Experimental results

Ba3Cu3Sc4O12 (tetragonal, I4/mcm, Z = 4, 2 K, neutron powder diffraction) | measured | cell volume 1193 Å³
ThNi2 (P6/mmm, Z = 1, diffraction) | measured | cell volume 52.4 Å³
TlInS2 (α-NaFeO2 type, R-3m, hexagonal axes, 12 atoms per cell, 298 K) | measured | cell volume 282.4 Å³
C4H5I (C2/c, 80 atoms per cell, 293 K, diffraction) | measured | cell volume 1054 Å³
KGdS2 (α-NaFeO2 type, R-3m, hexagonal axes, 12 atoms per cell, X-ray diffraction) | measured | cell volume 314.8 Å³
NaCl (rock salt, Fm-3m, Z = 4) | measured | cell volume 179.2 Å³
LaMnO3 (Pnma, 20 atoms per cell, diffraction) | measured | cell volume 244.7 Å³
Ta3P (P42/n, 32 atoms per cell, diffraction) | measured | cell volume 516.9 Å³
C12H7Br2N (P21, Z = 2, 296 K, diffraction) | measured | cell volume 525.9 Å³
LaAl2 (MgCu2 type, Fd-3m, Z = 8) | measured | cell volume 537.4 Å³
BeF2 (R-3m, hexagonal axes, Z = 36, diffraction) | measured | cell volume 2154 Å³
Ni5SnB2O10 (Pnma, 72 atoms per cell, diffraction) | measured | cell volume 695.5 Å³
LaNi4B (P6/mmm, 12 atoms per cell, 298 K) | measured | cell volume 158.8 Å³
KBiP4O12 (P21/c, Z = 4, diffraction) | measured | cell volume 971.8 Å³
ZnF2 (rutile, P42/mnm, 6 atoms per cell) | measured | cell volume 69.51 Å³
ThSb (NaCl type (B1), Fm-3m, Z = 4, X-ray diffraction) | measured | cell volume 252.2 Å³
Ga2Tb (AlB2 type, P6/mmm, 3 atoms per cell) | measured | cell volume 62.83 Å³
LaOF (γ, tetragonal, P4/nmm, 6 atoms per cell, stabilised by excess fluoride) | measured | cell volume 97.94 Å³
ZnCo2Ge (MnCu2Al type, Fm-3m, 16 atoms per cell) | measured | cell volume 189.1 Å³
NiH8C6SN2O4 (Cmcm, Z = 4, 293 K, diffraction) | measured | cell volume 777.1 Å³
Tl2Ba2Ca3Cu4O12 (I4/mmm, 46 atoms per cell) | measured | cell volume 625.2 Å³
FeSb2O4 (schafarzikite, P42/mbc, 28 atoms per cell, natural mineral) | measured | cell volume 436.3 Å³
Cs2GaSb2 (Pnma, Z = 8, diffraction) | measured | cell volume 1686 Å³
HgBa2CaCu2O6 (Hg-1212, P4/mmm, Z = 1, X-ray powder diffraction) | measured | cell volume 189.5 Å³